{"compound": "SrAgO2", "space_group": "C2/m", "system": "(110) surface, 20.0 Å film", "method": "r2SCAN+rVV10", "calculated E_g [eV]": 0.00}
{"compound": "SrCrSeO6", "space_group": "C2", "method": "HSE06", "calculated E_g [eV]": 2.88}
{"compound": "IrHgF6", "space_group": "No. 148", "method": "r²SCAN", "calculated E_g [eV]": 0.44}
{"compound": "gray As", "space_group": "No. 166", "system": "uniaxial strain ε = -3% along [11-20]", "measured": "unstrained As (Cmce): band gap 0.29 eV (quoted from a scanning tunnelling study)", "method": "HISS", "calculated E_g [eV]": 0.00}
{"compound": "Al7Ti3(110) slab", "space_group": "No. 12", "system": "7.5 Å thin film", "method": "HSE06", "calculated E_g [eV]": 0.00}
{"compound": "VTl3S4", "space_group": "No. 217", "measured": "band gap 1.76 eV (cubic, photoconductivity)", "method": "vdW-DF-cx", "calculated E_g [eV]": 1.86}
{"compound": "Np2NaKBr8", "space_group": "No. 2", "method": "HSE06", "calculated E_g [eV]": 3.19}
{"compound": "CrB-type YGe", "system": "uniaxial strain ε = -1.2% along [100]", "measured": "unstrained YGe (Cmcm): band gap 0 eV (metallic, no gap)", "method": "HSE06", "calculated E_g [eV]": 0.00}
{"compound": "SnSe2", "space_group": "No. 43", "measured": "SnSe2 (1T layered hexagonal (trigonal), P-3m1): band gap 1.0 eV (optical absorption)", "method": "DD-r2SCANH", "calculated E_g [eV]": 2.26}
{"compound": "Mg2SnZn2O5", "space_group": "R3m", "method": "PBEsol", "calculated E_g [eV]": 0.00}
{"compound": "MnTi2O4", "space_group": "I41/a", "method": "HSE06", "calculated E_g [eV]": 1.55}
{"compound": "ordered NbW0.8Mo0.2(110) slab", "space_group": "No. 123", "system": "9.1 Å thin film", "method": "PBEsol", "calculated E_g [eV]": 0.00}
{"compound": "Sc3Ni2Ga7", "space_group": "Cmmm", "method": "r²SCAN", "calculated E_g [eV]": 0.00}
{"compound": "Cu2InBS4", "space_group": "I-4", "method": "DD-r2SCANH with spin-orbit coupling", "calculated E_g [eV]": 2.50}
{"compound": "ZrSnPt2Se8", "space_group": "P1", "system": "+2% biaxial strain in the (001) plane", "method": "r2SCANh", "calculated E_g [eV]": 1.19}
{"compound": "PdAgLa2O6", "space_group": "No. 2", "method": "r²SCAN", "calculated E_g [eV]": 0.20}
{"compound": "BiSnIn", "space_group": "No. 215", "method": "PBEsol", "calculated E_g [eV]": 0.00}
{"compound": "ZrRu2Si2", "space_group": "I4/mmm", "method": "HSE06", "calculated E_g [eV]": 0.00}
{"compound": "Co2NiSiO4", "space_group": "No. 8", "method": "HSE06", "calculated E_g [eV]": 0.96}
{"compound": "Ni4Zr2HfGe4", "space_group": "No. 71", "method": "optB88-vdW", "calculated E_g [eV]": 0.00}
{"compound": "Sc11Mg9Rh4", "space_group": "Cmmm", "method": "r²SCAN", "calculated E_g [eV]": 0.00}
{"compound": "C2H3K2O5P", "space_group": "P21/c", "method": "r2SCAN+rVV10", "calculated E_g [eV]": 5.71}
{"compound": "InAg2AsSe4", "space_group": "No. 1", "method": "HSE06", "calculated E_g [eV]": 0.74}
{"compound": "Ge3Si4C3", "space_group": "No. 160", "method": "r²SCAN", "calculated E_g [eV]": 0.00}
{"compound": "Cu2BiLiO4", "space_group": "No. 129", "method": "r²SCAN", "calculated E_g [eV]": 0.79}
{"compound": "ZnMgCaP2", "space_group": "No. 10", "method": "r²SCAN", "calculated E_g [eV]": 1.25}
{"compound": "Mn2SrBa2O8", "space_group": "No. 166", "system": "(0001)-plane biaxial strain: +0.75%", "method": "HSE06", "calculated E_g [eV]": 3.40}
{"compound": "IrYNa2O6", "space_group": "No. 14", "method": "r²SCAN", "calculated E_g [eV]": 0.00}
{"compound": "CdCuK2F6", "space_group": "No. 123", "method": "HSE06", "calculated E_g [eV]": 3.76}
{"compound": "Fe2PtAl3", "space_group": "P4/mmm", "system": "-2% uniaxial strain along [100]", "method": "PBEsol+DMFT", "calculated E_g [eV]": 0.00}
{"compound": "MoLi3O5", "space_group": "No. 166", "method": "r2SCAN+rVV10", "calculated E_g [eV]": 2.31}
{"compound": "Ga2Pb3Cl8", "space_group": "No. 12", "method": "r2SCAN+rVV10", "calculated E_g [eV]": 2.33}